First-principles data

Li$_2$BeH$_4$ (lithium tetrahydroberyllate) (Fd-3m) was studied in PBE, where its enthalpy of formation equals -0.23 eV/atom.

LiLuO2 (Pnnm) was studied in HSE06, where its enthalpy of formation equals -2.93 eV/atom.

O$_3$PbSr$_2$ (C2) was studied in r2SCAN+rVV10, where its enthalpy of formation equals -2.43 eV/atom.

Within r2SCAN, BaI$_4$ (P2$_1$) is found to have an enthalpy of formation of -1.24 eV/atom.

AlPt$_3$ (R-3c) was studied in r2SCAN, where its enthalpy of formation equals -0.72 eV/atom. Measurements on AlPt3 (P4/mbm) find a formation enthalpy of -280 kJ/mol (quoted from the de Boer 1988 and Pretorius 1991 compilations).

Within r2SCAN+rVV10, BaB$_4$O$_7$ (barium tetraborate) (R-3) is found to have an enthalpy of formation of -2.73 eV/atom.

Cd$_2$SSe (P3m1) was studied in PBEsol, where its enthalpy of formation equals -0.58 eV/atom.

Ba2GeP (Pnma) was studied in r2SCAN+rVV10, where its enthalpy of formation equals -0.90 eV/atom.

K2CuBr2Cl2 (Cmmm) was studied in r2SCAN+rVV10, where its enthalpy of formation equals -1.48 eV/atom.

Within rev-vdW-DF2, BiCaI (P4/nmm) is found to have an enthalpy of formation of -1.09 eV/atom.

Ge$_2$Li$_7$ (Cmmm) was studied in PBE, where its enthalpy of formation equals -0.33 eV/atom.

AlGa$_3$In$_2$P$_6$ (Cm) was studied in PBEsol, where its enthalpy of formation equals -0.33 eV/atom.

PbBr$_2$ (lead(II) bromide) (P-62m) was studied in r2SCAN, where its enthalpy of formation equals -1.02 eV/atom. In experiments on PbBr2 (orthorhombic, Pnma), the formation enthalpy is -278.7 kJ/mol (298 K).

Re$_3$Tc (Pm-3m) was studied in LDA, where its enthalpy of formation equals 0.07 eV/atom.

AsIrPa$_2$ (R-3m) was studied in r2SCAN, where its enthalpy of formation equals -0.99 eV/atom.

Mo$_7$O$_{43}$P$_{12}$ (C2/m) was studied in r2SCAN+U, where its enthalpy of formation equals -2.33 eV/atom.

Within r2SCAN, BaSiF$_6$ (barium fluorosilicate) (R-3m) is found to have an enthalpy of formation of -3.84 eV/atom. When BaSiF6 (R-3m) is measured, the formation enthalpy is -2952 kJ/mol, or -3.825 eV/atom (standard-value table reproduced from Lange's Handbook).

Within PET-OMAD-S (machine-learned potential), B$_8$HfNb$_3$ (P6/mmm) is found to have an enthalpy of formation of -0.86 eV/atom.

Ag$_2$InLu (Fm-3m) was studied in r2SCAN, where its enthalpy of formation equals -0.35 eV/atom.

Within r2SCAN, Nb$_2$Sn (Pnma) is found to have an enthalpy of formation of -0.19 eV/atom.

PtSSb (P2$_1$3) was studied in r2SCAN, where its enthalpy of formation equals -0.46 eV/atom.

Within r2SCAN, RhSnY (Pnma) is found to have an enthalpy of formation of -0.95 eV/atom.

Within PBE, Ge$_3$Si (P-4m2) is found to have an enthalpy of formation of 0.02 eV/atom.

Fe$_3$NNi (P4/mmm) was studied in PBE, where its enthalpy of formation equals -0.04 eV/atom.